| Crystal | Symmetry | System | observed | Method | Remark | Result |
|---|---|---|---|---|---|---|
| carbon (C) | Fmmm, no. 69 | atomically thin sheet, 5 layers thick | - | rVV10 | doubtful | cleavage energy 0.51 J/m2 |
| Cd$_7$Te$_6$I$_2$ | P$\bar{4}$m2, no. 115 | - | - | HSE06 | - | theoretical least direct gap 1.80 eV |
| β-copper(I) tetraiodomercurate(II) | - | - | - | r²SCAN+rVV10 | - | net moment 0.00 μB/atom |
| HgMnS$_2$ | P$\bar{4}$m2, no. 115 | - | - | r²SCAN | - | largest atomic moment 4.14 μB; magnetisation 0.00 T; lead of parallel spins over the best other order -95 meV per magnetic atom |
| Ga$_3$AsO$_6$ | Pm, no. 6 | - | - | r²SCAN, of the electrons alone, at long wavelengths | - | birefringence 0.029; refractive index 1.908 |
| Rb$_8$Mn$_4$F$_{19}$ | Pm$\bar{3}$m, no. 221 | - | - | r²SCAN+U | - | net moment 0.23 μB/atom |
| CuMg2GaS4 | Pmn21 | - | - | HSE06 | - | theoretical least direct gap 3.08 eV |
| BN | P-6m2 | sheet, 2 layers | - | optB88-vdW | - | cleavage energy 0.57 J/m2 |
| ordered Ga$_{0.5}$Al$_{0.5}$N | R$\bar{3}$m, no. 166 | (11$\bar{2}$0) in-plane biaxial strain of +1% | - | GGA-PBEsol | - | volume 9.0 Å³/atom |
| KAu$_3$Se$_2$ | P$\bar{3}$m1, no. 164 | - | - | r²SCAN+rVV10 | - | density 8.10 g/cm³; energy above competing phases 47 meV/atom; cohesive energy 3.37 eV/atom |
| TaMo$_2$B$_4$ | Immm, no. 71 | - | - | r²SCAN | - | volume 9.8 Å³/atom |
| Ti$_2$NbSi | I$\bar{4}$, no. 82 | - | - | GGA-PBEsol | - | density 5.62 g/cm³; states at Fermi level 0.71 per eV per atom |
| GaAlO$_3$ | R32, no. 155 | - | - | HSE06 | - | bulk modulus in HSE06 248 GPa; shear modulus in HSE06 129 GPa; Young's modulus in HSE06 329 GPa |
| K$_3$InP$_2$ | Ibam, no. 72 | - | - | DD-r²SCANH with spin-orbit coupling | - | theoretical band gap 2.10 eV |
| NaGe$_3$ | Pm$\bar{3}$m, no. 221 | - | - | PET-OMAD-S (machine-learned potential) | - | longitudinal speed of sound in a polycrystal 3.845 km/s; transverse speed of sound in a polycrystal 1.927 km/s; elastic Debye temperature 242.2 K |
| Ba$_2$SrSi$_3$O$_9$ | P$\bar{1}$, no. 2 | - | - | a learned potential, quasi-harmonic to first order, on a structure that the potential relaxed and DFT didn't | - | mean linear thermal expansion at 300 K by a learned potential 6.5 10⁻⁶/K; mean linear thermal expansion from 300 to 1000 K by a learned potential 7.5 10⁻⁶/K; mean Grüneisen parameter at 300 K by a learned potential 0.74; thermal pressure coefficient at 300 K by a learned potential 1.43 MPa/K |
| CaF2 | Pnma | - | CaF2 (Fm-3m): volume = 13.50 Å³/atom (100 K, diffraction) | r²SCAN | - | volume 12.3 Å³/atom |
| Sr2CoO4 | I4/mmm | - | - | GGA-PBEsol | the magnetic order is undecided | net moment 0.29 μB/atom |
| MgNiO$_2$ | P3m1, no. 156 | - | - | MACE-MPA-0 (machine-learned potential) | - | volume 9.7 Å³/atom |
| KF | Fm-3m | +2% biaxial strain in the (001) plane | unstrained KF (rocksalt, Fm-3m): band gap = 10.7 eV | GW (G₀W₀@LDA) | - | theoretical band gap 9.99 eV |
| Mn$_2$RhGeO$_6$ | R3, no. 146 | - | - | r²SCAN+U | - | largest atomic moment 4.01 μB; magnetisation 0.99 T; size of the spin polarisation at Fermi level 100 %; lead of parallel spins over the best other order 10 meV per magnetic atom |
| wurtzite boron phosphide | P6$_3$mc, no. 186 | - | BP (F-43m): thermal conductivity = 350 W/(m K) (300 K); BP (cubic, F-43m): thermal conductivity = 500 W/(m K) (298 K) | GGA-PBEsol | - | lowest optical phonon at the zone centre (negative if imaginary) 209.6 cm⁻¹; mean lattice thermal conductivity at 300 K 435.8 W/(m K); lattice thermal conductivity across the c axis at 300 K 465.7 W/(m K); lattice thermal conductivity along the c axis at 300 K 376.0 W/(m K); mean lattice thermal conductivity at 300 K with a single isotope of each element 475.7 W/(m K) |
| MgSi(OH)$_6$ | P2$_1$, no. 4 | - | - | G0W0 with the Bethe-Salpeter equation (from r²SCAN) | estimated for the indirect exciton, with the direct one at 8.79 eV | theoretical optical gap by G0W0 and the Bethe-Salpeter equation 8.68 eV |
| HfRe | Pm$\bar{3}$m, no. 221 | (210) face | - | GGA-PBE | - | surface energy 2.73 J/m2 |